| formula | space group | case | measured | method | remark | result |
|---|---|---|---|---|---|---|
| rhombohedral La5Co19 | R-3m | - | - | r2SCAN meta-GGA | - | orbital-resolved DOS at E_F for La 5d (eV⁻¹ per La atom) 0.42; orbital-resolved DOS at E_F for La 4f (eV⁻¹ per La atom) 0.11; orbital-resolved DOS at E_F for Co 3d (eV⁻¹ per Co atom) 1.00 |
| C10H9ClN2O | P-1 | - | - | r2SCAN+rVV10 | - | 2p-projected electron count per N site in the occupied bands 3.3; occupied N 2p band centre relative to the VBM -6.29 eV; 3p-projected electron count per Cl site in the occupied bands 5.1; occupied Cl 3p band centre relative to the VBM -3.60 eV |
| monoclinic ordered In0.5Al0.5P | C2/m | - | - | HSE06 hybrid DFT | - | near-Fermi-level density of states (DOS, window half-width ≈ 0.4 eV) 0.332 states/eV per atom |
| orthorhombic Ni3As2 | Ibam | - | - | r2SCAN meta-GGA | - | reflectance at a wavelength of 450 nm 58 %; reflectance at a wavelength of 550 nm 59 %; reflectance at a wavelength of 633 nm 59 %; reflectance at a wavelength of 650 nm 61 % |
| orthorhombic BaNpO4 | Pbcm | - | - | r2SCAN+rVV10 | - | ΔE_f -3.32 eV per atom |
| hexagonal ScPo | P63/mmc | - | - | r2SCAN meta-GGA | - | density 7.52 g/cm^3; decomposition energy ΔE_d (compound minus competing phases) 35 meV per atom; cohesive energy (E_coh) 4.05 eV per atom; N(E_F) 0.71 per eV per atom |
| Nd4N2Se3 | C2/c | - | - | r2SCAN meta-GGA | - | mean energy of the longitudinal polar phonons 34 meV |
| trigonal SnV3CGe3 | P3m1 | constrained to the SnSi3CGe3 lattice | - | r2SCAN meta-GGA | - | magnetization M 0.38 μB/atom |
| Zr3RuPt2 | P4/mmm | - | - | MACE-MPA-0 (machine-learned potential) | - | volume 18.6 A^3/atom |
| anti-Ruddlesden–Popper Ca4As2O | I4/mmm | (101) surface, ending in CaO over Ca, from the bulk band edges | - | HSE06 hybrid DFT | - | E_vac − E_VBM 2.73 eV |
| LaLuO3 (111) [Pnma] with a SnSe (100) [Pnma] overlayer | - | - | - | r2SCAN+rVV10 | - | work of interfacial separation 0.827 J/m2; shortest nearest-neighbor distance across the interface 2.12 angstrom; dipole potential step across the interface 1.79 eV |
| orthorhombic CoNiGa3 | Imma | - | - | r2SCAN meta-GGA | - | (ρλ)_max (worst transport axis) 38.2 ×10⁻¹⁶ Ω m² |
| monoclinic CsSi(P2O7)F | P21 | electron carriers | - | HSE06 + spin-orbit coupling | - | 600 K Seebeck coefficient when doped to 1e+18 carriers per cubic centimeter -501 μV/K; 600 K Seebeck coefficient when doped to 1e+19 carriers per cubic centimeter -305 μV/K; 600 K Seebeck coefficient when doped to 1e+20 carriers per cubic centimeter -129 μV/K |
| rhombohedral Ni3Be2Si2 | R3m | (11-20) surface plane, spin-restricted | - | r2SCAN meta-GGA | - | work function φ 5.01 eV |
| alpha-quartz SiO2 | P3221 | (V_O–V_O) defect complex | - | HSE06 hybrid DFT | - | metastable donor level (0/+1) above E_v 2.07 eV; metastable donor level (0/+1) below E_c 5.71 eV |
| monoclinic Ba3RhGa3 | C2/m | - | - | r2SCAN meta-GGA | - | elastic tensor component C44 19.2 GPa; elastic tensor component C55 16.3 GPa; elastic tensor component C66 7.2 GPa; elastic tensor component C15 2.3 GPa; elastic tensor component C25 5.1 GPa; elastic tensor component C35 2.9 GPa |
| tetragonal HfCo4Al3 | P4/mmm | - | - | r2SCAN meta-GGA | metallic, and in good metals electrons carry most of the heat | ratio of bulk to shear moduli (K/G) 1.48; longitudinal sound velocity 6.24 km s⁻¹; speed of sound (transverse waves) 3.72 km s⁻¹; average speed of sound 4.12 km s⁻¹; θ_D 527 K; minimal lattice thermal conductivity (k_min) 1.4 W m-1 K-1 |
| rhombohedral TlPb2LaSnSe4S | R3m | - | - | r2SCAN meta-GGA | - | volume 30.1 A^3/atom |
| InB3N4 | P-4m2 | - | - | GFN1-xTB (tight binding) | - | Voigt–Reuss–Hill shear modulus 156.1 GPa; modulus of elasticity (Hill average) 386.6 GPa; C11 652.4 GPa; C12 82.71 GPa; C13 120.8 GPa |
| trigonal Li3CeBi2 | P-3m1 | T = 300 K | - | r2SCAN meta-GGA | - | κ_lat (a axis) 4.6 W m-1 K-1; lattice thermal conductivity along [010] 4.6 W m-1 K-1; c-axis lattice thermal conductivity 4.0 W m-1 K-1 |
| zincblende CdTe | - | under uniaxial strain of +1.5% in the [110] direction | unstrained CdTe (F-43m): electronic permittivity 7.3, thermal conductivity 6.2 W/(m K), refractive index 2.69 (single crystal, typical value) | r2SCAN meta-GGA | doubtful | average electronic part of the relative permittivity 7.546; average lattice thermal conductivity at 300 K 6.285 W m-1 K-1; lattice thermal conductivity (κ_xx + κ_yy + κ_zz)/3 at 300 K with one isotope per element 6.412 W m-1 K-1; polarization-averaged long-wavelength refractive index 2.747 |
| monoclinic Cs3NpO4(OH)2·3H2O | C2/c | - | - | HSE06 hybrid DFT | - | calculated minimum direct energy gap 3.83 eV; calculated band gap in the presence of spin-orbit coupling 3.40 eV; calculated lowest direct bandgap including spin-orbit interaction 3.40 eV |
| monoclinic AsPTe3 | P2/m | - | - | HSE06+D3(BJ) | doubtful: the gap is so narrow that the bands may be crossed or inverted | calculated bandgap energy 0.12 eV |
| Ruddlesden-Popper Sr3Mn2O7 | - | T = 300 K | - | r2SCAN+U | - | κ-weighted median phonon group velocity for transport along the most conductive direction 2.7 km s⁻¹; median phonon lifetime (heat-carrying modes, κ_max direction) 6.9 ps |
| Ba5TeS4 | C2/m | - | - | r2SCAN+rVV10 | - | modulus of elasticity in shear 24.3 GPa; Young's modulus (Y) 61.1 GPa; Poisson's ratio 0.26; density 4.53 g/cm^3; incompressibility K 42.2 GPa; A^U 1.0 |
| trigonal Ca9Ge3N2 | P-3m1 | - | - | r2SCAN meta-GGA | - | average atomic basin volume of calcium from Bader analysis 15.5 Å3; average atomic basin volume of germanium from Bader analysis 50.0 Å3; average atomic basin volume of nitrogen from Bader analysis 18.2 Å3 |
| hexagonal Y3Mg3CuGe2 | P-62m | - | - | r2SCAN meta-GGA | metallic, and in good metals electrons carry most of the heat | ratio of bulk to shear moduli (K/G) 1.34; longitudinal sound velocity 5.52 km s⁻¹; speed of sound (transverse waves) 3.37 km s⁻¹; average speed of sound 3.73 km s⁻¹; θ_D 399 K; minimal lattice thermal conductivity (k_min) 0.88 W m-1 K-1 |
| hexagonal LaIr3B2 | P6/mmm | - | - | r2SCAN meta-GGA | - | density of states at the Fermi level 0.31 per eV per atom |
| Zr2PdAu3Al2 | P3m1 | - | - | r2SCAN+rVV10 | - | volume 17.9 A^3/atom |
| rhombohedral ordered Ba0.5Sr0.5BeCl4 | R-3 | - | - | r2SCAN + spin-orbit coupling | - | r²SCAN energy gap with spin-orbit interaction 6.11 eV |
| Sn3GeS4 | R3 | - | Ge0.25Sn0.75S (Pnma): smallest direct gap 1.31 eV (nanostructure, diffuse reflectance), band gap 1.27 eV (nanostructure, diffuse reflectance) | r2SCANh | - | calculated minimum direct energy gap 2.09 eV; calculated band gap in the presence of spin-orbit coupling 2.07 eV; density 4.58 g/cm^3; decomposition energy ΔE_d (compound minus competing phases) 26 meV per atom |
| orthorhombic Sr3Zn3In | Cmcm | (001) surface plane, Sr termination above Zn | - | r2SCAN meta-GGA | - | work function φ 2.28 eV |